DFT results

| crystal | symmetry | experiment | method | result |
|---|---|---|---|---|
| ScTiN2 | R-3m | - | r²SCAN+DMFT at 600 K with no U on the anions | weight of the conductivity under 0.5 eV by DMFT, as a share of the bands' 97 %; daylight transmittance of a 10 nm film by DMFT 74.6 %; solar absorptance of a metal's flat surface by DMFT 45 %; absorption coefficient at 633 nm by DMFT 28.2 per μm; reflectance at 633 nm by DMFT 37 %; paramagnet's gap in DMFT's optics 0.0 eV |
| corundum-type Ti2O3 | - | band gap = 0.2 eV (corundum, optical conductivity) | r²SCAN+DMFT at 600 K with no U on the anions | weight of the conductivity under 0.5 eV by DMFT, as a share of the bands' 98 %; daylight transmittance of a metal's 10 nm film by DMFT 71 %; solar absorptance of a flat surface by DMFT 51.5 %; absorption coefficient at 5000 nm by DMFT 10.3 per μm; reflectance at 5000 nm by DMFT 62 %; paramagnet's gap in DMFT's optics 0.0 eV |